Q: What does mBJ give for CsAu (Pm-3m, no. 221) ((110) plane strained biaxially by +1.6%)?
A: The calculated band gap is 1.08 eV.
Experiment gives unstrained CsAu (Pm-3m) an optical gap of 2.6 eV (optical absorption).